Computed values

Crystal	Space group	Case	Method	Remark	Result	experimental value
triclinic VCl5	P-1, no. 2	-	r²SCAN+rVV10	-	electron effective mass 12.00 mₑ	-
hexagonal La2YAg6	P6/mmm, no. 191	-	r2SCAN	-	intensity reflection coefficient at 450 nm 49 %; intensity reflection coefficient at 550 nm 61 %; intensity reflection coefficient at 633 nm 70 %; intensity reflection coefficient at 650 nm 72 %	-
tetragonal Ti2Mn2Ir2ZnAl	P-4m2, no. 115	-	r2SCAN	-	electron occupation of the 3d subshell per titanium atom 3.0; Ti 3d-band center vs. EF (occupied states) -2.30 eV; electron occupation of the 3d subshell per manganese atom 5.6; Mn 3d-band center vs. EF (occupied states) -3.05 eV; electron occupation of the 5d subshell per iridium atom 8.1; Ir 5d-band center vs. EF (occupied states) -3.32 eV	-
hexagonal Nb3Te4 (21-30)	P6_3/m, no. 176	Nb termination above a half layer of Te, a half layer of Te, Nb, Te, Nb, Nb, Te, 2 Te, a half layer of Te and Te	r²SCAN+rVV10	-	work function Φ 3.84 eV	-
monoclinic Ag5Se2Cl	C2/m, no. 12	+1.6% (001) biaxial strain	PBEsol	doubtful: it relaxed to a cell whose proportions differ from the given one's by over 8%	electron effective mass 0.21 mₑ	-
Ba5Ta4O15 (0001) with an Au (111) overlayer	-	-	r²SCAN+rVV10 with HSE06 band edges	this method failed a lab check: a barrier's change between two metals on one substrate	n-type Schottky barrier height 2.25 eV; p-type Schottky barrier height 2.10 eV	-
orthorhombic NiAsSe	Pca2_1, no. 29	-	r2SCAN	-	average partial charge on nickel by Bader partitioning 0.28 e; average partial charge on arsenic by Bader partitioning 0.09 e; average partial charge on selenium by Bader partitioning -0.38 e	-
orthorhombic ScCoB4	Pbam, no. 55	-	PBEsol	-	r.m.s. band velocity at the Fermi level 0.29 ×10⁶ m/s; logarithmic average phonon frequency ω_log 47 meV; root-mean-square phonon energy ħω_2 weighted by electron–phonon coupling 59 meV; electron-phonon coupling constant λ times mean square phonon energy 1200 meV²; energy below which phonons contribute 50% of the EPC constant λ 50 meV; maximum phonon energy 130 meV	-
tetragonal Ba2TiSi2O8	P4bm, no. 100	valence-band holes	HSE06 + SOC	-	maximum power factor per unit relaxation time (PF/τ) at 300 K 19 ×10¹⁰ W/(m K² s); maximum power factor per unit relaxation time (PF/τ) at 600 K 21 ×10¹⁰ W/(m K² s); maximum power factor per unit relaxation time (PF/τ) at 900 K 21 ×10¹⁰ W/(m K² s)	-
ScPd2Si2	Cmc21	-	r2SCAN	-	Pd–Si nearest-neighbor distance 2.33 Å; Sc–Si nearest-neighbor distance 2.88 Å	-
monoclinic AgHg2InSe4	Cm, no. 8	electrons as charge carriers	r²SCAN + SOC	The undoped crystal's own electrons and holes change the coefficient by 10 μV/K or more up to 10¹⁸ per cm³ at 300 K, up to 10¹⁹ at 600 K and up to 10¹⁹ at 900 K, and the second set's often at heavier doping and lower temperature too. Those values hang on the gap, and on giving electrons and holes the same relaxation time. r2SCAN usually makes a gap too narrow. HSE06 gives these bands a gap of 0.23 eV	Seebeck coefficient at 300 K and a carrier concentration of 1e+18 cm⁻³ -46 μV K⁻¹; Seebeck coefficient at 300 K and a carrier concentration of 1e+19 cm⁻³ -64 μV K⁻¹; Seebeck coefficient at 300 K and a carrier concentration of 1e+20 cm⁻³ -21 μV K⁻¹	-
Au (100)/ZnF2 (110) junction	-	-	r²SCAN+rVV10	-	shortest nearest-neighbor distance across the interface 2.45 Å; dipole-induced potential shift at the interface -0.345 eV	-
orthorhombic Rb3PO4 (010)	Pnma, no. 62	Rb termination above O, from the bulk band edges	HSE06	-	surface electron affinity (EA) -0.94 eV	-
Ca2Ag17	R-3m	-	r2SCAN	-	partial DOS of Ca 3d states at EF per eV and Ca atom 0.29; partial DOS of Ag 4d states at EF per eV and Ag atom 0.034	-
La4Sb3S	P2/c	-	r²SCAN+rVV10	-	plasma frequency ωp 3.03 eV; vF,rms 6.29 ×10⁵ m/s; λ × ρ0 34.0 ×10⁻¹⁶ Ω m²; ħω_p,min 2.93 eV; highest plasma frequency ωp in any direction 3.19 eV; resistivity × MFP along the best axis 31.5 ×10⁻¹⁶ Ω m²	-
hexagonal ordered Ti2Se0.5S0.5	P-6m2, no. 187	-	PBEsol	without LO-TO splitting	highest-frequency Γ mode without LO–TO splitting 365 cm⁻¹	-
orthorhombic Sn3CuO4	Amm2, no. 38	two-dimensional crystal, 1 monolayer	rVV10	-	energy of cleavage 0.41 J/m²	-
hexagonal RbYTe2	P6_3/mmc, no. 194	-	r²SCAN+rVV10	-	phonon free energy Fph(50 K) 17 meV/atom; phonon free energy Fph(100 K) 9 meV/atom; phonon free energy Fph(200 K) -21 meV/atom; phonon free energy Fph(298 K) -63 meV/atom; phonon free energy Fph(600 K) -236 meV/atom; phonon free energy Fph(1000 K) -526 meV/atom	-
orthorhombic In2SnTeO8	Cmmm, no. 65	-	HSE06	-	cell parameter a 6.642 Å; b-axis lattice constant 6.967 Å; c lattice constant 6.396 Å; theoretical density 6.777 g/cc; mean NN distance 1.966 Å; shortest center-to-vertex distance in the Sn coordination polyhedron 1.973 Å	-
tetragonal PtCrSbO6	P4_2nm, no. 102	600 K	r²SCAN+U	-	κL,a 13 W/mK; lattice thermal conductivity along [010] 13 W/mK; κ_lat (c axis) 18 W/mK	-
amorphous Y2O3	-	Yb on Y's site, mean over sites, Fermi level at the valence band's top, against fcc Yb and hcp Y	r2SCAN	the same calculation in HSE06 failed its lab check; a learned potential made the glass; a lower structure may be missing	formation energy of the defect with charge +1 0.89 eV	-
triclinic Sr3Ga4O9	P-1, no. 2	-	r²SCAN + SOC	-	valence-band spin splitting 0.00 meV; valence-band spin-splitting strength αv 0.00 eV Å; conduction-band spin splitting 0.00 meV; conduction band spin splitting parameter αc 0.00 eV Å	-
hexagonal Ti6RuTeSe	P-62m, no. 189	-	PBEsol	-	DOS near EF (about ±0.4 eV) 0.908 states/eV per atom; shear modulus (VRH average) 63.87 GPa; polycrystalline Young's modulus (Hill) 166.3 GPa; ω_max(Γ) of the simulation cell 313.2 cm⁻¹; E − E(P-6 ordering) 1.505 meV/atom; VRH Poisson's ratio 0.302	-
Co4Ga3Ge	P4/mmm	-	r²SCAN + SOC	-	spin contribution to the magnetization 0.20 T	-
orthorhombic TaRh2	Cmmm, no. 65	-1.6% (001) biaxial strain	r2SCAN	-	lowest optical phonon frequency at Γ (imaginary shown as negative) 87.82 cm⁻¹	-
tetragonal Y2PtIn	P4/mmm, no. 123	-	r2SCAN	-	absorption cross section per particle volume (C_abs/V) for a small sphere immersed in water, 400 to 700 nm 18 μm²/μm³; absorption cross section per particle volume (C_abs/V) for a small sphere immersed in water, 700 to 1350 nm 7.0 μm²/μm³	-
monoclinic Na3HoSc2Se6	C2/m, no. 12	-	r2SCAN	-	mean atomic volume 23.7 A^3/atom	-
rhombohedral Ni3Mn2V(PO4)6	R3, no. 146	-	r²SCAN+U	-	net magnetization 0.35 T; spin polarization at EF 100 %	-
tetragonal CaScPd6	P4/mmm, no. 123	-	r2SCAN	metallic, and in good metals electrons carry most of the heat	bulk modulus divided by modulus of rigidity 3.09; longitudinal sound velocity 4.46 km/s; transverse wave speed cT 2.12 km/s; vm 2.39 km/s; Debye temperature TD 280 K; κL,min 0.75 W/mK	-
K-terminated KMgF3 (001)/Cu (111) interface	-	-	r²SCAN+rVV10	-	interfacial spacing d 3.14 Å	-
K2SeBr2F4	I4/mmm	-	r²SCAN shifted to the HSE06 gap	-	calculated E_onset − Eg 0.03 eV; photon energy at which the direct absorption coefficient reaches 10 μm⁻¹ 2.64 eV; 589 nm absorption coefficient due to k-conserving transitions 0.00 per μm; maximum theoretical PV efficiency for a 0.5-micrometer-thick absorber (direct absorption only) 9.8 %	-
C6H10N8O12Sr	C2/c	-	r²SCAN+rVV10	-	mean atomic volume 9.7 A^3/atom	volume 10.32 Å³/atom (296 K, diffraction)